According to r2SCAN+rVV10, AlAuBa₂ (space group R3m) has a resistivity–mean free path product along the worst axis of 49.9 ×10⁻¹⁶ Ω m² and a current spin polarization of -5 %.
At the PBEsol level, Fe₂P₂U (space group P4/nmm) (+1% biaxial strain parallel to (001)) shows a lattice strain Δd/d0 of the (001) planes of -0.864 %.
At the r2SCAN level, Am₂O₅Ra₃Te (space group Pmmm) shows a me* along a of 3.0 m0 and an electron effective mass along b of 3.4 m0.
At the revPBE+D3 level, γ-tritin tetranitride shows a cell parameter a of 9.056 Å. When it is measured, a = 9.037 Å (powder, neutron diffraction).